Simulation summary

Cu3Sn intermetallic (P6_3/mmc), shear strain of +2.25% between the [1-100] and [11-20] directions | r2SCAN (remark: without LO-TO splitting) | highest zone-center phonon frequency: 224 cm-1
MFM-300(V) (C16H8O10V2) | r²SCAN+rVV10 (remark: without LO-TO splitting) | highest zone-center phonon frequency: 3788 cm-1
ordered GaTe0.75Se0.25 (P3m1) | PET-OMat-S+D3(BJ) (machine-learned potential) (remark: without LO-TO splitting) | highest zone-center phonon frequency: 281 cm-1
VGa intermetallic (Cmcm) | PBEsol (remark: without LO-TO splitting) | highest zone-center phonon frequency: 316 cm-1
FeGa2Si (P63/mmc) | PET-OMat-S (machine-learned potential) (remark: without LO-TO splitting) | highest zone-center phonon frequency: 363 cm-1
AgCd2AlS4 (I-42m) | r2SCAN (remark: without LO-TO splitting) | highest zone-center phonon frequency: 429 cm-1
ordered Sr0.5Ca0.5Se (R-3m) | r²SCAN+rVV10 (remark: without LO-TO splitting) | highest zone-center phonon frequency: 225 cm-1
calcite calcium carbonate (R-3c), (10-10) biaxial strain, ε = +0.75% | PBEsol (remark: without LO-TO splitting) | highest zone-center phonon frequency: 1430 cm-1; vs measured: CaCO3 (calcite, R-3c): highest zone-centre phonon = 1440 cm⁻¹ (powder, film, micro-Raman)
BaSrAgSb (barium strontium silver antimonide) (F-43m) | r²SCAN+rVV10 (remark: without LO-TO splitting) | highest zone-center phonon frequency: 104 cm-1
wurtzite cadmium telluride | LDA (remark: without LO-TO splitting) | highest zone-center phonon frequency: 158 cm-1; vs measured: CdTe (F-43m): highest zone-centre phonon = 141 cm⁻¹ (Raman scattering)
InAlTe3 (indium aluminum telluride) (Cmc2_1) | BEEF-vdW (remark: without LO-TO splitting) | highest zone-center phonon frequency: 323 cm-1
Fe5Ni2 intermetallic (C2/m) | EAM (force field) (remark: without LO-TO splitting) | highest zone-center phonon frequency: 302 cm-1
BiNbO4 (bismuth niobate) (P-1) | r2SCAN (remark: without LO-TO splitting) | highest zone-center phonon frequency: 885 cm-1; vs measured: highest zone-centre phonon = 900 cm⁻¹ (powder, Raman scattering at room temperature)
MgAg2SiTe4 (I-42m), (100) biaxial strain, ε = -3% | PBEsol (remark: without LO-TO splitting) | highest zone-center phonon frequency: 348 cm-1
BaGe6N8 (Imm2) | r2SCAN (remark: without LO-TO splitting) | highest zone-center phonon frequency: 911 cm-1
BaPbMnZn2As2O2 (I4mm) | SevenNet-0 (machine-learned potential) (remark: without LO-TO splitting) | highest zone-center phonon frequency: 360 cm-1
RbK5P2 (P3m1), -0.75% biaxial strain in the (0001) plane | PET-OMat-S+D3(BJ) (machine-learned potential) (remark: without LO-TO splitting) | highest zone-center phonon frequency: 176 cm-1
Na2TeSOF4 (Cm) | r2SCAN (remark: without LO-TO splitting) | highest zone-center phonon frequency: 868 cm-1
ZrSn3F10 (Cmcm) | r²SCAN+rVV10 (remark: has imaginary modes; without LO-TO splitting) | highest zone-center phonon frequency: 573 cm-1
Pd5PtAg2 intermetallic (P2/m) | r2SCAN (remark: without LO-TO splitting) | highest zone-center phonon frequency: 213 cm-1
Pb3FeNb2O9 (P-3m1) | MACE-MPA-0 (machine-learned potential) (remark: without LO-TO splitting) | highest zone-center phonon frequency: 772 cm-1
In6PAs4Sb (P3m1) | GFN1-xTB (tight binding) (remark: without LO-TO splitting) | highest zone-center phonon frequency: 325 cm-1
BaZnCl4 (Pnna) | r²SCAN+rVV10 (remark: without LO-TO splitting) | highest zone-center phonon frequency: 307 cm-1
kesterite Ag2ZnSiS4 | r2SCAN (remark: without LO-TO splitting) | highest zone-center phonon frequency: 494 cm-1
ordered Mg0.5Hg0.5S (Cm) | MACE-MPA-0 (machine-learned potential) (remark: without LO-TO splitting) | highest zone-center phonon frequency: 313 cm-1
NiAl (Pmmn) | r2SCAN (remark: without LO-TO splitting) | highest zone-center phonon frequency: 391 cm-1
CsRbCdMg2O4 (Cm) | r2SCAN (remark: without LO-TO splitting) | highest zone-center phonon frequency: 559 cm-1
LaAuGaAl2 intermetallic (Imm2) | PBEsol (remark: without LO-TO splitting) | highest zone-center phonon frequency: 344 cm-1
SrPt3Ga2 intermetallic (P6/mmm) | HSE06 (remark: without LO-TO splitting) | highest zone-center phonon frequency: 239 cm-1
Sr2Al2O5 (strontium aluminum oxide) (Pbca) | HSE06 (remark: without LO-TO splitting) | highest zone-center phonon frequency: 858 cm-1
pyrargyrite (silver thioantimonite) | r2SCAN (remark: without LO-TO splitting) | highest zone-center phonon frequency: 335 cm-1; vs measured: highest zone-centre phonon = 322 cm⁻¹ (powder, 77 K, infrared absorption)
YLuPAsO8 (I-4m2) | r2SCAN (remark: without LO-TO splitting) | highest zone-center phonon frequency: 1050 cm-1